Computed values

A neutral Lu-on-Pb antisite defect in monoclinic LuPb2SbO6 [C2/m] (periodic cell with 30 atoms) was studied in HSE06, where its theoretical widest gap near the Fermi level equals 2.915 eV and its theoretical gap between filled and empty levels equals 0.000 eV.
Within HSE06+D3(BJ), a neutral Sb vacancy defect (site 2 of 4) in trigonal Bi2Sb4Se3Te6 [P3m1] (periodic cell with 45 atoms) is found to have a theoretical widest gap near the Fermi level of 0.641 eV and a theoretical gap between filled and empty levels of 0.000 eV.
Within PBEsol+D3(BJ), Ga substituting for Si (site 2 of 2) in GeSi2N4 [P21/m] (25% Ga) is found to have a theoretical widest gap near the Fermi level of 3.191 eV and a theoretical gap between filled and empty levels of 0.000 eV.
Within r2SCAN+D3(BJ), Ta at the Ca position (site 2 of 2) in two-layer pseudowollastonite (CaSiO3) [C2/c] (on 1 of 6 sublattice sites) is found to have a theoretical widest gap near the Fermi level of 4.358 eV and a theoretical gap between filled and empty levels of 0.542 eV.
A neutral Se-on-S antisite defect (site 5 of 6) in trigonal HfSn3S6Se2 [P3m1] (periodic cell with 36 atoms) was studied in rev-vdW-DF2, where its theoretical widest gap near the Fermi level equals 0.268 eV and its theoretical gap between filled and empty levels equals 0.268 eV.
Within GGA-PBEsol, Ag4In2B2PSe7 [P1] (middle pair) is found to have a theoretical widest gap near the Fermi level of 0.293 eV and a theoretical gap between filled and empty levels of 0.000 eV.
Within vdW-DF3-opt1, a neutral Cd-on-Zn antisite defect in monoclinic MgCdZnO3 [C2/m] (periodic cell with 36 atoms) is found to have a theoretical widest gap near the Fermi level of 0.520 eV and a theoretical gap between filled and empty levels of 0.520 eV.
The neutral Li interstitial in triclinic BSeS [P-1] (periodic cell with 36 atoms) was studied in DD-RSH-CAM, where its theoretical widest gap near the Fermi level equals 2.200 eV, its theoretical gap between filled and empty levels equals 2.200 eV, its net spin moment of the cell equals 1 μB and its largest spin moment on one atom equals 0.214 μB.
Within HSE06, Tl substituting for Cd (next to 4 Se) in Cd2Zn2Se3Te [Pm] (25% Tl) is found to have a theoretical widest gap near the Fermi level of 0.342 eV and a theoretical gap between filled and empty levels of 0.000 eV.
monoclinic Ge5Si [C2/m] was studied in HSE06, where its theoretical widest gap near the Fermi level equals 0.931 eV and its theoretical gap between filled and empty levels equals 0.931 eV.
MgCu2GeTe4 [I-42m] was studied in LDA, where its theoretical widest gap near the Fermi level equals 0.466 eV and its theoretical gap between filled and empty levels equals 0.048 eV.
Within HSEsol+SOC, Fe at the Si position in chalcopyrite ZnSiP2 [I-42d] (on 1 of 8 sublattice sites) is found to have a theoretical widest gap near the Fermi level of 1.333 eV and a theoretical gap between filled and empty levels of 1.333 eV. In the lab, ZnSiP2 (chalcopyrite, I-42d) shows a band gap of 2.1 eV (earlier experiments on single crystals).
Within PBEsol+U, Cl substituting for O (site 1 of 2) in MgMn2SnO6 [R3] (1 in 24) is found to have a theoretical widest gap near the Fermi level of 0.688 eV and a theoretical gap between filled and empty levels of 0.688 eV.
A neutral O vacancy defect (site 2 of 3) in a sheet of As2O3 (periodic cell with 20 atoms) was studied in HSE12, where its theoretical widest gap near the Fermi level equals 4.039 eV and its theoretical gap between filled and empty levels equals 4.039 eV.
Within optB88-vdW, monoclinic ZrPtSe4 [C2/m] is found to have a theoretical widest gap near the Fermi level of 0.395 eV and a theoretical gap between filled and empty levels of 0.395 eV.
W at the Ag position in orthorhombic AgCNS [Pnnm] (on 1 of 8 sublattice sites) was studied in EV93, where its theoretical widest gap near the Fermi level equals 1.288 eV. Experimentally, AgCNS (C2/c) has a band gap of 3.4 eV (powder, nanostructure, diffuse reflectance).
Within GGA-PBEsol, Se substituting for P in a sheet of LiAlP2S6 (1 in 8) is found to have a theoretical widest gap near the Fermi level of 1.065 eV and a theoretical gap between filled and empty levels of 0.380 eV.
Within HSE06, B at the Si position in monoclinic Rb2SiS3 [C2/m] (on 1 of 6 sublattice sites) is found to have a theoretical widest gap near the Fermi level of 1.876 eV, a theoretical gap between filled and empty levels of 1.876 eV, a net spin moment of the cell of 1 μB and a largest spin moment on one atom of 0.252 μB.
Within evGW@r2SCAN, orthorhombic KAuSe [Cmcm] is found to have a theoretical widest gap near the Fermi level of 3.154 eV and a theoretical gap between filled and empty levels of 3.154 eV.
Within HSE06, Br at the Se position in tetragonal MgCdZn2Se4 [I-42m] (on 1 of 16 sublattice sites) is found to have a theoretical widest gap near the Fermi level of 2.189 eV and a theoretical gap between filled and empty levels of 0.000 eV.
Within r2SCAN+rVV10, tetragonal LiMnSb [P4/nmm] is found to have a theoretical widest gap near the Fermi level of 0.767 eV and a theoretical gap between filled and empty levels of 0.767 eV.
Within r²SCAN, Be substituting for Cu in Cu2ZnGeTe4 [I-42m] (1 in 8) is found to have a theoretical widest gap near the Fermi level of 0.286 eV and a theoretical gap between filled and empty levels of 0.000 eV.
Bi at the P position in trigonal K2BaMgP2O8 [P-3m1] (on 1 of 6 sublattice sites) was studied in r²SCAN, where its theoretical widest gap near the Fermi level equals 3.515 eV and its theoretical gap between filled and empty levels equals 2.537 eV.
A neutral Y vacancy defect (site 2 of 2) in rhombohedral Y2Sc5InN8 [R3m] (periodic cell with 48 atoms) was studied in DD-r2SCANH (remark: doubtful: the moment doesn't fit the electron count, so bands are partly filled on this k-mesh), where its theoretical widest gap near the Fermi level equals 1.210 eV, its theoretical gap between filled and empty levels equals 0.000 eV, its net spin moment of the cell equals 2 μB and its largest spin moment on one atom equals 0.432 μB.
A neutral O vacancy defect (site 2 of 3) in orthorhombic KNaGeO3 [Pna21] (periodic cell with 48 atoms) was studied in HSE06, where its theoretical widest gap near the Fermi level equals 3.681 eV and its theoretical gap between filled and empty levels equals 3.681 eV.
Within HISS, wolframite-type NiMoO4 (remark: not the ground state) is found to have a theoretical widest gap near the Fermi level of 3.516 eV, a theoretical gap between filled and empty levels of 3.516 eV and a largest spin moment on one atom of 1.761 μB. Measurements on it find a band gap of 1.7 eV (polycrystal, 295 K, optical reflectance edge). Measurements on NiMoO4 (C2/m) find an ordered moment of 1.45 μB (for Ni, 1.5 K, neutron powder diffraction).
B substituting for Si in high-pressure clinoenstatite (MgSiO3) [C2/c] (1 in 8) was studied in DD-RSH-CAM (remark: doubtful), where its theoretical widest gap near the Fermi level equals 6.285 eV. As measured, undoped MgSiO3 (enstatite, Pbca) has a band gap of 8.8 eV (300 K, normal-incidence specular reflectance).
tetragonal Fr4TeO5 [I4] was studied in r²SCAN, where its theoretical widest gap near the Fermi level equals 2.000 eV and its theoretical gap between filled and empty levels equals 2.000 eV.
B substituting for C in MgCN2 [P63/mmc] (5.56% B) was studied in HSE06, where its theoretical widest gap near the Fermi level equals 4.772 eV and its theoretical gap between filled and empty levels equals 0.000 eV.
Within r²SCAN, Zn at the Al position (next to 1 As and 3 P) in orthorhombic Al6P5As [C222] (on 1 of 24 sublattice sites) is found to have a theoretical widest gap near the Fermi level of 1.727 eV and a theoretical gap between filled and empty levels of 0.000 eV.
Within GGA-PBEsol, a neutral H interstitial in TiSi2C3 [P3m1] (54-atom cell) is found to have a theoretical widest gap near the Fermi level of 1.204 eV and a theoretical gap between filled and empty levels of 0.000 eV.
Y substituting for Ra in RaO [Fm-3m] (1 in 16) was studied in GGA-PBEsol (remark: doubtful: the moment doesn't fit the electron count, so bands are partly filled on this k-mesh), where its theoretical widest gap near the Fermi level equals 1.619 eV and its theoretical gap between filled and empty levels equals 0.000 eV.